First-principles data

compound	space group	system	experimental value	method	remark	result
SnFeSr2O6	P4/mmm	-	-	r²SCAN+U	-	principal component of the electric field gradient at the tin site 8.27 ×10²¹ V/m²; asymmetry parameter η of the Sn EFG tensor 0.00
MgTeO4	Cmmm	-	-	r2SCAN	-	square root of the per-axis mean-square displacement (MSD) of Mg at 0 K 0.049 Å; square root of the per-axis mean-square displacement (MSD) of Te at 0 K 0.028 Å; square root of the per-axis mean-square displacement (MSD) of O at 0 K 0.053 Å
CrW2	I4/mmm	-	-	r2SCAN	-	average partial charge on tungsten by Bader partitioning -0.15 e; average partial charge on chromium by Bader partitioning 0.30 e
SnIrZr	P-62c	-	SnIrZr (P-62m): volume 18.88 Å³/atom (diffraction)	r2SCAN	-	mean atomic volume 19.2 Å3/atom
Co(10-10) (P63/mmc)/YCuS2(100) (Pnma) interface	-	-	-	r²SCAN+rVV10	this method failed a lab check: work of separation	work of separation (WoS) 1.55 J/m²
silver cobalt oxide (AgCoO2)	P63/mmc	at 600 K	-	r²SCAN+U	-	wavenumber below which vibrational modes carry 50% of the heat current 162 1/cm; wavenumber below which vibrational modes carry 90% of the heat current 333 1/cm
CrV12Si3	Pmmm	-	-	r2SCAN	-	site-resolved magnetic moment (Cr) -1.20 μ_B
Ce3NaRb3Se8	R-3m	-	-	r²SCAN with spin–orbit coupling	-	valence-band spin-splitting energy 0.00 meV; valence-band spin-splitting strength α_v 0.00 eV Å; spin splitting of the conduction band 0.00 meV; spin-splitting strength α in the conduction band 0.00 eV Å
RuY3Se	P21/m	-	-	r²SCAN+rVV10	-	d_NN(Y–Ru) 2.82 Å; d_NN(Y–Se) 2.87 Å
BiGaCo2Nb2	I-42d	-	-	r2SCAN	-	vibrational free energy at 50 K 35 meV per atom; vibrational free energy at 100 K 33 meV per atom; vibrational free energy at 200 K 17 meV per atom; vibrational free energy at 298 K -9 meV per atom; vibrational free energy at 600 K -131 meV per atom; vibrational free energy at 1000 K -352 meV per atom
Na2SiTeO6	R3	-	-	r²SCAN with spin–orbit coupling	-	r²SCAN bandgap including SOC 4.12 eV
K2TlGaI4	P2/m	-	-	r²SCAN+rVV10	-	electron effective mass m_n* (density of states) 0.54 m₀; effective DOS N_c (T = 300 K) 1e+19 per cm³; energy distance from the lowest conduction band to the next 0.55 eV; hole effective mass 2.9 m₀; hole DOS mass m_dh 4.5 m₀; effective density of states in the valence band at 300 K 2.4e+20 per cm³
LuSbTe3	R-3m	temperature: 300	-	r²SCAN+rVV10	-	directionally averaged lattice thermal conductivity κ_l at 300 K for a monoisotopic composition (Peierls–Boltzmann equation, r2SCAN) 1.90 W/(m·K); fractional four-phonon contribution to the inverse lifetime of heat-carrying phonons at 300 K from Boltzmann transport theory at the r2SCAN level 8.1 %; Λ_50 at 300 K (phonon BTE, r2SCAN) 29.4 nm
ordered CaZr0.5Ti0.5O3	P21/c	free holes	-	HSE06 with spin–orbit coupling	-	S (300 K, doping 1e+18 cm⁻³) 660 uV/K; S (300 K, doping 1e+19 cm⁻³) 464 uV/K; S (300 K, doping 1e+20 cm⁻³) 283 uV/K; S (300 K, doping 1e+21 cm⁻³) 160 uV/K
VNbGeC	P-3m1	-	-	r2SCAN	-	ρ × λ (worst axis) 17.2 ×10⁻¹⁶ Ω m²
double perovskite InAgCs2F6	Fm-3m	(110) facet	-	r2SCAN	-	surface energy σ 0.37 J/m²
AuCrF6	R-3	-	-	r²SCAN+U	-	constant-volume specific heat capacity at 298 K 0.459 J/g·K
GdInO3	P63cm	-	-	r2SCAN	-	shear elastic modulus 61.7 GPa; E-modulus 163 GPa; Poisson ratio (ν) 0.32; crystallographic density D_x 7.38 g/cm3; K 154 GPa; A_U 0.08
AlIn2Ir3	P4/mmm	-	-	PBEsol	-	lowest zone-center optical phonon frequency (negative if imaginary) 63.06 1/cm
FeCoNiO4	Imma	-	-	r²SCAN+U	-	hole mass along the b-axis 0.77 m₀; hole effective mass along the a axis 4.3 m₀; hole effective mass along the c axis 16 m₀
Nb3Zr/a-HfO2 interface	-	-	-	r²SCAN with HSE06 band edges	a learned potential made the glass; doubtful	hole barrier height 4.25 eV
Ge2Sb4S3Te5	Cm	In substituting for Ge (site 2 of 2), 1 in 6	-	mBEEF	-	computed E_gap (HOMO-LUMO) 0.000 eV
ZrIr3/4H-SiC(0001) Schottky contact	-	-	-	r²SCAN with HSE06 band edges	this method failed its lab check	electron barrier height 1.15 eV; hole barrier height 1.98 eV
C4H10F4GeS2	P21/c	at 6 GPa	-	MS0	doubtful	hole conductivity effective mass (directional harmonic mean) 6.425 m₀